Simulation summary

Na2MnSiO4 (Pc, monoclinic) by r2SCAN => unit cell dimension a 5.319 angstrom, unit-cell parameter b 5.624 angstrom, unit cell dimension c 8.741 angstrom
Ta2Nb7 (C2/m, monoclinic) by r2SCAN => unit cell dimension a 13.64 angstrom, unit-cell parameter b 4.668 angstrom, unit cell dimension c 5.489 angstrom, crystal density 10.35 g/cm3, average nearest-neighbor distance ⟨dNN⟩ 2.838 angstrom, lattice parameter β (conventional cell) 111.8 deg
C14H9I (Pnma), at 3 GPa by r2SCAN+D3(BJ) => unit cell dimension a 22.52 angstrom, unit-cell parameter b 8.955 angstrom, unit cell dimension c 4.581 angstrom, crystal density 2.186 g/cm3, average nearest-neighbor distance ⟨dNN⟩ 1.172 angstrom, min. H–1NN distance 1.078 angstrom [lab value: C14H9I (Pnma): a = 23.161, b = 9.844, c = 4.833 Å (293 K, diffraction, on the paper's own axes)]
RhSi (P21/c, monoclinic) by BEEF-vdW => unit cell dimension a 4.623 angstrom, unit-cell parameter b 4.616 angstrom, unit cell dimension c 5.599 angstrom, β 115.62 deg [lab value: a = 4.589, b = 4.573, c = 5.524 Å (powder, on the paper's own axes)]
C6H10INO2 (P-1, triclinic), under 8 GPa by r2SCAN+D3(BJ) => unit cell dimension a 5.113 angstrom, unit-cell parameter b 5.847 angstrom, unit cell dimension c 11.19 angstrom, crystal density 2.789 g/cm3, average nearest-neighbor distance ⟨dNN⟩ 1.175 angstrom, min. N–1NN distance 1.023 angstrom [lab value: C6H10INO2 (P-1): a = 6.165, b = 6.762, c = 11.761 Å (single crystal, 293 K, single-crystal X-ray diffraction, on the paper's own axes)]
Sr2SnS3F2 (Pnma, orthorhombic) by r2SCAN+rVV10 => unit cell dimension a 5.929 angstrom, unit-cell parameter b 18.817 angstrom, unit cell dimension c 5.922 angstrom [lab value: a = 5.936, b = 18.842, c = 5.949 Å (diffraction, on the paper's own axes)]
ordered Ga0.75Al0.25N (Amm2, orthorhombic) by r2SCAN => unit cell dimension a 3.163 angstrom, unit-cell parameter b 6.326 angstrom, unit cell dimension c 8.935 angstrom, crystal density 5.427 g/cm3, average nearest-neighbor distance ⟨dNN⟩ 1.918 angstrom, min. Al–1NN distance 1.894 angstrom
FeNiAl2 (P4/mmm, tetragonal) by r2SCAN => unit cell dimension a 2.874 angstrom, unit cell dimension c 5.605 angstrom, crystal density 6.043 g/cm3, average nearest-neighbor distance ⟨dNN⟩ 2.452 angstrom
ScGa2AlO6 (C2/c, monoclinic) by r2SCAN => unit cell dimension a 9.403 angstrom, unit-cell parameter b 8.901 angstrom, unit cell dimension c 5.216 angstrom, crystal density 4.726 g/cm3, average nearest-neighbor distance ⟨dNN⟩ 1.867 angstrom, lattice parameter β (conventional cell) 98.29 deg
PbSnS2 (P1, triclinic), germanium-for-tin substitution (site 3 of 3), 1 in every 6 substituted by PBEsol => unit cell dimension a 4.116 angstrom, unit-cell parameter b 7.113 angstrom, unit cell dimension c 10.84 angstrom, average nearest-neighbor distance at the 6-coordinate dopant site 2.795 angstrom, atomic volume change ΔΩ/Ω0 -0.328 %
Ni3Sn-type LaAl3 (P63/mmc) by r2SCANh => unit cell dimension a 6.648 angstrom, unit cell dimension c 4.672 angstrom [lab value: a = 6.667, c = 4.616 Å (hexagonal, precipitate in Ti alloy)]
AlB2-type UB2 by LDA => unit cell dimension a 3.027 angstrom, unit cell dimension c 3.979 angstrom [lab value: a = 3.131, c = 3.987 Å (AlB2 type)]
NiAu2CuSn2 (Immm, orthorhombic), under 8 GPa by r2SCAN => unit cell dimension a 3.860 angstrom, unit-cell parameter b 4.100 angstrom, unit cell dimension c 12.58 angstrom, crystal density 12.57 g/cm3, average nearest-neighbor distance ⟨dNN⟩ 2.636 angstrom, min. Au–1NN distance 2.587 angstrom
ZrTiCSe (P-6m2) by r2SCAN => unit cell dimension a 3.380 angstrom, unit cell dimension c 12.11 angstrom, crystal density 6.380 g/cm3, average nearest-neighbor distance ⟨dNN⟩ 2.363 angstrom
LaScIn (P4/nmm, tetragonal) by r2SCAN => unit cell dimension a 4.835 angstrom, unit cell dimension c 7.736 angstrom, crystal density 5.485 g/cm3, average nearest-neighbor distance ⟨dNN⟩ 3.098 angstrom, shortest nearest-neighbor distance 2.987 angstrom
LaIr2B2C (I4/mmm, tetragonal) by r2SCAN => unit cell dimension a 3.876 angstrom, unit cell dimension c 10.48 angstrom, crystal density 11.74 g/cm3, average nearest-neighbor distance ⟨dNN⟩ 1.959 angstrom